First-principles data

| formula | space group | system | theory | result | measured |
|---|---|---|---|---|---|
| LaY3In4 | Pmma | - | DFT-r2SCAN | energy above hull 30 meV/atom; cohesive energy 3.84 eV/atom; states at Fermi level 0.49 per eV per atom; unenhanced Sommerfeld coefficient 9.20 mJ/(mol K²); density 6.54 g/cm³ | - |
| Sc$_4$AuGaO | Cmcm, no. 63 | - | DFT-r2SCAN | energy above hull 80 meV/atom; cohesive energy 4.99 eV/atom; states at Fermi level 0.28 per eV per atom; unenhanced Sommerfeld coefficient 4.55 mJ/(mol K²); density 5.96 g/cm³; formation energy with spin-orbit coupling -1.410 eV/atom | - |
| Y$_2$ScAu$_2$ | P4/mbm, no. 127 | - | DFT-r2SCAN | energy above hull 79 meV/atom; cohesive energy 4.57 eV/atom; states at Fermi level 1.04 per eV per atom; unenhanced Sommerfeld coefficient 12.25 mJ/(mol K²); density 8.49 g/cm³; formation energy with spin-orbit coupling -0.784 eV/atom | - |
| 3R-niobium disulfide (NbS2) | - | +1% uniaxial strain along [11-20] | PBEsol+DMFT | electronic heat capacity coefficient γ 7.587 mJ/(mol K²) | NbS2 (P63/mmc): Sommerfeld coefficient 18.39 mJ/(mol K²) (below 10 K, from the heat capacity, on a polycrystal) |
| LiBaAgGeS$_4$ | I-4, no. 82 | - | DFT-r2SCAN | isochoric heat capacity (50 K) 60.8 J/(mol K); isochoric heat capacity (100 K) 113.6 J/(mol K); isochoric heat capacity (200 K) 164.0 J/(mol K); isochoric heat capacity (298 K) 181.6 J/(mol K); isochoric heat capacity (600 K) 194.4 J/(mol K); isochoric heat capacity (1000 K) 197.6 J/(mol K) | - |
| FrHgAs | P6$_3$/mmc, no. 194 | - | r2SCAN+rVV10 | energy above hull 0.0 meV/atom; states at Fermi level 0.03 per eV per atom; unenhanced Sommerfeld coefficient 0.24 mJ/(mol K²); density 7.80 g/cm³; formation energy with spin-orbit coupling -0.441 eV/atom | - |
| Cu$_3$Mg$_2$SbO$_6$ | R-3c, no. 167 | - | DFT-r2SCAN | vibrational entropy (50 K) 20 J/(mol K); vibrational entropy (100 K) 66 J/(mol K); vibrational entropy (200 K) 160 J/(mol K); vibrational entropy (298 K) 241 J/(mol K); vibrational entropy (600 K) 420 J/(mol K); vibrational entropy (1000 K) 565 J/(mol K) | - |
| Ti$_2$TaGe$_6$ | C222, no. 21 | - | DFT-r2SCAN | energy above hull 47 meV/atom; cohesive energy 4.85 eV/atom; states at Fermi level 0.31 per eV per atom; unenhanced Sommerfeld coefficient 6.57 mJ/(mol K²); density 8.31 g/cm³; formation energy with spin-orbit coupling -0.336 eV/atom | - |
| TiV$_2$B$_4$ | Immm, no. 71 | - | DFT-r2SCAN | energy above hull 22 meV/atom; cohesive energy 6.52 eV/atom; states at Fermi level 0.17 per eV per atom; unenhanced Sommerfeld coefficient 2.87 mJ/(mol K²); density 5.22 g/cm³ | - |
| ErYO$_2$(SeO$_4$) | I4$_1$/a, no. 88 | - | PET-OMat, harmonic, on a structure that the potential relaxed and DFT didn't | ratio of the lowest phonon gap's upper edge to its lower (1 if there is no gap) by a learned potential 1.25; zero-point energy by a learned potential 65.5 meV per atom; vibrational entropy at 298 K by a learned potential 185.4 J/(mol K) | - |
| LaNiPt$_3$B | P6/mmm, no. 191 | - | DFT-r2SCAN | energy above hull 65 meV/atom; cohesive energy 6.07 eV/atom; states at Fermi level 0.37 per eV per atom; unenhanced Sommerfeld coefficient 5.22 mJ/(mol K²); density 13.87 g/cm³; formation energy with spin-orbit coupling -0.746 eV/atom | - |
| CaMgSn | Pnma, no. 62 | - | DFT-r2SCAN | isochoric heat capacity (50 K) 24.3 J/(mol K); isochoric heat capacity (100 K) 51.0 J/(mol K); isochoric heat capacity (200 K) 67.2 J/(mol K); isochoric heat capacity (298 K) 71.1 J/(mol K); isochoric heat capacity (600 K) 73.8 J/(mol K); isochoric heat capacity (1000 K) 74.4 J/(mol K) | - |
| LuNi$_4$Au | F-43m, no. 216 | - | PBEsol+DMFT | electronic heat capacity coefficient γ 26.946 mJ/(mol K²) | - |
| Pa3As4 | I-43d | - | DFT-r2SCAN | energy above hull 0.0 meV/atom; cohesive energy 5.56 eV/atom; states at Fermi level 1.31 per eV per atom; unenhanced Sommerfeld coefficient 21.63 mJ/(mol K²); density 10.37 g/cm³; formation energy with spin-orbit coupling -1.207 eV/atom | - |
| LiY6In5 | Cmmm | - | DFT-r2SCAN | energy above hull 15 meV/atom; cohesive energy 3.75 eV/atom; states at Fermi level 0.50 per eV per atom; unenhanced Sommerfeld coefficient 14.2 mJ/(mol K²); density 5.86 g/cm³ | - |
| Mn$_2$Pd$_2$Au$_5$ | Cc, no. 9 | - | DFT-r2SCAN | energy above hull 24 meV/atom; cohesive energy 3.82 eV/atom; states at Fermi level 0.25 per eV per atom; unenhanced Sommerfeld coefficient 5.31 mJ/(mol K²); density 14.72 g/cm³; formation energy with spin-orbit coupling -0.295 eV/atom | - |
| Gd2HgC2 | C2/c | - | DFT-r2SCAN | energy above hull 0.0 meV/atom; cohesive energy 5.18 eV/atom; states at Fermi level 0.21 per eV per atom; unenhanced Sommerfeld coefficient 2.45 mJ/(mol K²); density 9.23 g/cm³; formation energy with spin-orbit coupling -0.450 eV/atom | - |
| Cu2O3 | R-3c | - | DFT-r2SCAN | vibrational entropy (50 K) 2.0 J/(mol K); vibrational entropy (100 K) 13.5 J/(mol K); vibrational entropy (200 K) 48.5 J/(mol K); vibrational entropy (298 K) 82.0 J/(mol K); vibrational entropy (600 K) 157.0 J/(mol K); vibrational entropy (1000 K) 218.0 J/(mol K) | - |
| V$_3$Mn$_3$Si$_2$ | R32, no. 155 | - | DFT-r2SCAN | energy above hull 33 meV/atom; cohesive energy 4.54 eV/atom; states at Fermi level 0.65 per eV per atom; unenhanced Sommerfeld coefficient 12.24 mJ/(mol K²); density 6.46 g/cm³ | - |
| CaCePt$_2$As$_2$ | P-3m1, no. 164 | - | DFT-r2SCAN | energy above hull 0.0 meV/atom; cohesive energy 5.14 eV/atom; states at Fermi level 0.74 per eV per atom; unenhanced Sommerfeld coefficient 10.50 mJ/(mol K²); density 9.26 g/cm³; formation energy with spin-orbit coupling -1.260 eV/atom | - |
| Sc$_3$Te$_4$ | Pbam, no. 55 | - | r2SCAN+rVV10 | energy above hull 0.0 meV/atom; cohesive energy 4.69 eV/atom; states at Fermi level 0.35 per eV per atom; unenhanced Sommerfeld coefficient 5.74 mJ/(mol K²); density 5.38 g/cm³; formation energy with spin-orbit coupling -1.446 eV/atom | - |
| Y2Ni3Zn | Fmmm | - | DFT-r2SCAN | energy above hull 77 meV/atom; cohesive energy 4.28 eV/atom; states at Fermi level 0.75 per eV per atom; unenhanced Sommerfeld coefficient 10.62 mJ/(mol K²); density 6.55 g/cm³ | - |
| Ba$_4$GeP | P4/mmm, no. 123 | - | DFT-r2SCAN | energy above hull 7 meV/atom; cohesive energy 3.40 eV/atom; states at Fermi level 0.21 per eV per atom; unenhanced Sommerfeld coefficient 3.06 mJ/(mol K²); density 4.48 g/cm³ | - |
| CoRu$_2$Cu | P4/mmm, no. 123 | - | PBEsol+DMFT | electronic heat capacity coefficient γ 21.072 mJ/(mol K²) | - |